| Compound | Space group | System | Theory | Remark | Result | experiment |
|---|---|---|---|---|---|---|
| Mg$_{6}$SnO$_{8}$ | Fm$\bar{3}$m | Mg$_{\mathrm{Sn}}$ center | r2SCAN with HSE06 band edges | further charges may be stable; The perfect crystal gains by a distortion that a defect or a carrier set off in another calculation, so it is probably unstable at 0 K, and these numbers are for the undistorted form | zero-phonon line energy E$_{ZPL}$ for capture of an electron by the defect with charge -1 2.98 eV; reorganisation energy λ for electron capture by a centre of charge -1 1.22 eV; mean energy of the phonons coupled to electron capture by a center of charge -1 65 meV; lower bound on the Huang–Rhys factor S for electron capture in charge state -1 18.8; classical electron capture barrier for charge state -1 0.64 eV; vertical emission energy for radiative electron capture by the -1 state 1.76 eV | - |
| Y$_{2}$PdGa$_{2}$ | P4/mbm | - | r²SCAN | - | Ga 4p orbital occupancy per atom 2.3; occupied Ga 4p band center relative to the Fermi level -1.98 eV | - |
| Ag$_{8}$BiSe$_{6}$ | R$\bar{3}$ | - | r²SCAN | - | ε$_{2}$^inter(3 eV) 13; ε$_{2}$^inter(5 eV) 7.4 | - |
| Sc$_{2}$ZrGa$_{4}$ | I4/mmm | - | r²SCAN | - | mean imaginary part of the interband dielectric function from 800 to 2500 nm 15 | - |
| amorphous LaN$_{0.39}$O$_{0.91}$/4H-SiC insulator-semiconductor interface | - | - | dielectric-dependent PBE0 | a learned potential made the glass | calculated E$_{g}$ (insulator) 2.801 eV | - |
| C$_{14}$H$_{12}$Co$_{3}$N$_{2}$O$_{12}$ | P$\bar{1}$ | at a temperature of 300 K | r2SCAN+rVV10 | - | median phonon group velocity (heat-carrying modes, minimum-κ direction) 1.7 km/s; median lifetime of phonons carrying heat along the worst-conducting direction 6.7 ps | - |
| TbNiSi$_{2}$ | Cmcm | - | r²SCAN | - | abs. cross section per particle volume (small sphere in water, 400–700 nm) 15 μm²/μm³; abs. cross section per particle volume (small sphere in water, 700–1350 nm) 7.5 μm²/μm³ | - |
| Ti4CO5 | C2/m | - | r2SCAN+U | - | ε$_{2}$^inter(0.5 eV) 13; ε$_{2}$^inter(0.75 eV) 9.8; ε$_{2}$^inter(1 eV) 4.9; ε$_{2}$^inter(1.25 eV) 8.0; ε$_{2}$^inter(1.5 eV) 7.8; ε$_{2}$^inter(2 eV) 3.9 | - |
| Pt(001) on YF3(001) (β-YF3 structure) | - | - | r2SCAN+rVV10 | - | interfacial distance 2.21 Å | - |
| Lu2V2O7 | P1 | - | r2SCAN+U and HSE06 | signs depend on the cell's orientation | d$_{11}$ -0.5 pC/N; d$_{12}$ -2.0 pC/N; d$_{13}$ 3.3 pC/N; d$_{14}$ -3.4 pC/N; d$_{15}$ -3.6 pC/N; d$_{16}$ 6.9 pC/N | - |
| CaLa$_{6}$Zn$_{2}$ | C2/m | - | r²SCAN | - | ρλ figure of merit along the worst transport axis 31.7 ×10⁻¹⁶ Ω m²; degree of transport spin polarisation 6 % | - |
| Dy4GaSbS9 | Aea2 | - | r²SCAN | - | average electron effective mass 2.90 m0 | - |
| GeAs$_{2}$Te$_{4}$ | Pnma | - | r2SCAN+rVV10 | - | density of states effective mass for electrons 1.4 m0; effective conduction band density of states (300 K) 4e+19 per cm³; gap to the next-higher conduction band 0.00 eV; effective mass of a hole (m*$_{h}$) 0.57 m0; m$_{h}$* (DOS) 1.1 m0; VB effective density of states at room temperature 2.9e+19 per cm³ | - |
| CuMgTiNbO$_{6}$ | R$\bar{3}$ | - | r2SCAN+U | - | V/N 11 Å³/atom | - |
| Bi$_{2}$SbSe$_{5}$ | P$\bar{3}$m1 | - | r2SCAN+rVV10 | - | ΔH$_{f}$ -0.3 eV per atom | - |
| ZrMn$_{2}$Pd$_{9}$ | P4/mmm | under uniaxial strain of +2.4% in the [100] direction | OFR2 | - | DOS near E$_{F}$ (about ±0.4 eV) 0.704 states/eV per atom; spin polarization around the Fermi energy 4.20 %; highest spin magnetic moment among all atomic sites 3.957 μ_B | - |
| ordered LaSn$_{0.5}$Ge$_{0.5}$ | P2$_{1}$/m | - | r²SCAN | metallic, and in good metals electrons carry most of the heat | B/G 1.68; v$_{l}$ 4.16 km/s; shear sound velocity 2.40 km/s; mean sound speed 2.66 km/s; Debye temperature θ$_{D}$ 256 K; κ$_{L}$,min 0.52 W/(m K) | - |
| ordered ZnSe$_{0.25}$S$_{0.75}$ | R3m | conduction electrons | HSE06+SOC | - | (S²σ/τ)_max at room temperature 1.7 ×10¹⁰ W/(m K² s); (S²σ/τ)_max at T = 600 K 4.8 ×10¹⁰ W/(m K² s); (S²σ/τ)_max at T = 900 K 8.6 ×10¹⁰ W/(m K² s) | - |
| As$_{2}$Se$_{5}$ (diarsenic pentaselenide) | Fdd2 | - | r²SCAN | - | powder d$_{eff}$ 24.3 pm/V; d$_{max}$ for E(2ω) ∥ E(ω) 33.3 pm/V; Miller's delta 0.156 pm/V | - |
| amorphous In0.6Ga0.4O1.5 on GaN | - | - | r2SCAN with hybrid band edges | a learned potential made the glass; this method failed a lab check: barrier for electrons | electron injection barrier -1.143 eV | - |
| monazite lanthanum chromate(V) | - | (011)-oriented surface, O termination above O and LaCr, from the bulk band edges | r2SCAN+U | - | surface ionization potential (IP) 5.4 eV | - |
| CaB$_{2}$C$_{2}$ | I4/mcm | holes in the valence band | r2SCAN+SOC | The undoped crystal's own electrons and holes change the coefficient by 10 μV/K or more up to 10¹⁸ per cm³ at 600 K and up to 10¹⁹ at 900 K, and the second set's often at heavier doping and lower temperature too. Those values hang on the gap, and on giving electrons and holes the same relaxation time. r2SCAN usually makes a gap too narrow. HSE06 gives these bands a gap of 0.98 eV | (S²σ/τ)_max at room temperature 21 ×10¹⁰ W/(m K² s); (S²σ/τ)_max at T = 600 K 78 ×10¹⁰ W/(m K² s); (S²σ/τ)_max at T = 900 K 140 ×10¹⁰ W/(m K² s) | - |
| Tl2BaCd2O4 | C2/m | - | r2SCAN+rVV10 | doubtful: it includes the strain energy of another functional's geometry | ΔH$_{f}$ -1.3 eV per atom | - |
| Si$_{2}$Ge$_{3}$C | Imm2 | strained +0.75% in shear between [010] and [100] | HSE | doubtful | calculated minimum direct band gap 0.640 eV | - |
| CaNiPtO$_{4}$ | Imma | - | r2SCAN+U | - | Ni 3d orbital occupancy per atom 8.2; band center ε_3d − E$_{VBM}$ of occupied Ni states -3.10 eV; Pt 5d orbital occupancy per atom 7.6; band center ε_5d − E$_{VBM}$ of occupied Pt states -4.13 eV; O 2p orbital occupancy per atom 5.1; band center ε_2p − E$_{VBM}$ of occupied O states -3.85 eV | - |
| Gd$_{3}$BiSn$_{4}$O$_{14}$ | R$\bar{3}$m | 119Sn Mössbauer spectroscopy | r²SCAN | - | average Mössbauer isomer shift (IS) referenced to CaSnO$_{3}$ or SnO$_{2}$ 0.12 mm/s | - |
| BiScO$_{4}$ | P2/c | - | HSE | - | calculated smallest direct band-gap energy E$_{g}$,dir 2.61 eV; calculated band gap including spin-orbit coupling 2.63 eV | - |
| Y$_{3}$Ni$_{4}$ | Immm | - | r²SCAN | - | spectral extent of optical hyperbolicity 0.00 eV; mean imaginary part of the interband dielectric function from 800 to 2500 nm 36 | - |
| Ta$_{3}$MoCr$_{8}$ | P3m1 | - | r²SCAN | - | density of states at the Fermi energy including spin-orbit interaction 1.00 per eV per atom | - |
| Hf3Bi2 | R-3m | - | PET-OMat-S (machine-learned potential) | - | lowest Γ-point phonon frequency excluding acoustic modes (imaginary reported as negative) 47.08 1/cm | - |
| La$_{2}$Cu$_{2}$O$_{5}$ | Pbam | (100) plane strained biaxially by +0.8% | PET-MAD-S 1.6 (machine-learned potential) | - | V/N 12 Å³/atom | unstrained La2Cu2O5 (Pbam): volume 12.52 Å³/atom (296 K, diffraction) |
| Pt$_{3}$TiTeSe$_{7}$ | Cm | atomically thin sheet, thickness 1 layer | optB88-vdW | - | cleavage energy 0.4 J/m2 | - |